Simulation summary

formula  space group  case  theory  result  lab value
NiAs-type SnIr  -  biaxially strained by +1.6% in the (0001) plane  PBE  density of states N(E) averaged over approximately EF ± 0.2 eV 0.474 states/eV per atom; mean carrier speed at the Fermi energy 6.719 10⁵ m/s; strain energy 6.706 meV/atom; average of the two in-plane principal stresses (tension taken as positive) 3.487 GPa  -
NbKO3  R3m, rhombohedral  -  r2SCAN  ΔHf -1.98 eV atom⁻¹  NbKO3 (orthorhombic perovskite, Amm2): formation enthalpy = -1336 kJ/mol (powder, 298 K, oxide melt solution calorimetry with thermochemical cycle)